{"compound": "Mo₃O₃Cl₁₁", "space_group": "No. 1", "method": "r2SCAN+U+rVV10", "mean atomic volume [Å³/atom]": 24}
{"compound": "BP (dopant: Be, doping density: 10^18.95/cm³, growth: 1100 °C at anion share 0.35)", "method": "r2SCAN", "common logarithm of the number of holes per cubic centimeter": 18.77, "acceptor ionization energy [eV]": 0.0727, "decimal logarithm of the solubility in atoms per cubic centimetre": 19.35, "thermodynamic supersaturation [eV]": -0.205}
{"compound": "half-Heusler ScAuSn", "space_group": "No. 216", "method": "PET-OMAD-S (machine-learned potential)", "mean atomic volume [Å³/atom]": 22, "measured": "volume 22.04 Å³/atom (diffraction)"}
{"compound": "LiMg₂AlTe₄", "space_group": "No. 82", "method": "HSEsol", "magnetic moment [μB per atom]": 0.0}
{"compound": "Be₂AlSbO₆", "space_group": "No. 5", "method": "r²SCAN", "bulk modulus B [GPa]": 183}
{"compound": "LiAg₇", "space_group": "No. 225", "method": "GFN1-xTB (tight binding)", "polycrystalline longitudinal sound velocity [km/s]": 3.780, "polycrystalline transverse sound velocity [km/s]": 1.574, "Debye characteristic temperature from elastic data [K]": 200.8}
{"compound": "rock-salt sodium chloride", "system": "+1.5% biaxial strain in the (001) plane, other dimensions held", "method": "optB88-vdW", "total energy per atom referenced to zero strain [meV atom⁻¹]": 1.180, "mean in-plane stress (negative in compression) [GPa]": 0.992}
{"compound": "RbTaO₃ (rubidium tantalate)", "space_group": "No. 221", "method": "HSE06", "calculated minimum vertical gap between the valence and conduction bands [eV]": 3.93}
{"compound": "NaReO₃", "space_group": "No. 227", "system": "no spin", "method": "r²SCAN", "density [g/cm³]": 6.40, "cohesive energy per atom [eV atom⁻¹]": 5.09, "total DOS at the Fermi energy [per eV per atom]": 0.88}
{"compound": "ZrO2", "space_group": "Pca21", "system": "-1% biaxial strain in the (001) plane", "method": "r²SCAN", "unit-cell parameter a [angstrom]": 5.232, "unit-cell edge length b [angstrom]": 5.025, "lattice constant c [angstrom]": 5.134, "density [g/cm³]": 6.064, "mean distance to the closest neighbouring atom [angstrom]": 2.063, "shortest bond length from O to its first coordination sphere [angstrom]": 2.032, "measured": "ZrO2 (Pca21): a = 5.26, b = 5.068, c = 5.077 Å (diffraction, on the paper's own axes); unstrained ZrO2 (phase not stated): density 6.1 g/cm³ (ceramic, approximate value)"}
{"compound": "YNiRuSi₂", "space_group": "No. 119", "method": "r²SCAN", "formation energy [eV atom⁻¹]": -0.9}
{"compound": "Li₂ZnGeTe₄", "space_group": "No. 82", "method": "HSE06", "calculated energy band gap [eV]": 1.7}
{"compound": "Sr₂ZnN₂", "space_group": "No. 139", "system": "+2.25% biaxial strain in the (001) plane, other dimensions held", "method": "PET-MAD-S 1.6 (machine-learned potential)", "total energy per atom referenced to zero strain [meV atom⁻¹]": 8.679, "mean in-plane stress (negative in compression) [GPa]": 3.062}
{"compound": "FrCsSe2", "space_group": "P63/mmc", "method": "r²SCAN", "density [g/cm³]": 4.73, "energy relative to competing phases [meV atom⁻¹]": -2}
{"compound": "PdPtSi", "space_group": "C2/m", "method": "r²SCAN", "magnetic moment [μB per atom]": 0.0}
{"compound": "TaVN₂", "space_group": "No. 44", "method": "PBEsol", "frequency of the lowest Γ-point optical mode (negative values denote imaginary frequencies) [cm-1]": 286.5}
{"compound": "high quartz (silica)", "method": "PBE", "frequency of the lowest Γ-point optical mode (negative values denote imaginary frequencies) [cm-1]": -56.74, "direction-averaged optical dielectric constant": 2.354, "measured": "SiO2 (amorphous): electronic permittivity 2.25"}
{"compound": "B1 lanthanum phosphide", "system": "at 2 GPa", "method": "LDA", "remark": "doubtful", "D(E) averaged from about 0.2 eV below to about 0.2 eV above E_F [states/eV per atom]": 0.126}
{"compound": "NbSiAs", "space_group": "No. 129", "method": "PBEsol", "unit-cell parameter a [angstrom]": 3.475, "lattice constant c [angstrom]": 7.876, "density [g/cm³]": 6.842, "mean distance to the closest neighbouring atom [angstrom]": 2.595, "shortest bond length from Nb to its first coordination sphere [angstrom]": 2.653, "longest Nb bond length in the first coordination shell [angstrom]": 2.811, "measured": "a = 3.491, c = 7.899 Å (diffraction)"}
{"compound": "bcc lithium", "system": "-0.8% biaxial strain in the (001) plane", "method": "r²SCAN", "resistivity ρ at 300 K [uOhm cm]": 10, "measured": "unstrained Li (Im-3m): resistivity 8.55 μΩ cm (DC)"}
{"compound": "YPdTl", "space_group": "No. 189", "method": "r²SCAN", "bulk modulus B [GPa]": 92}
{"compound": "LuIrGe", "space_group": "Pnma", "method": "r2SCAN+rVV10", "formation energy [eV atom⁻¹]": -1.0}
{"compound": "w-aluminum nitride", "system": "at 4.5 GPa", "method": "PBEsol", "ΔV/V_0 [%]": -2.119}
{"compound": "Mg₅AsN₂I", "space_group": "No. 123", "method": "PBE", "magnetic moment [μB per atom]": 0.0}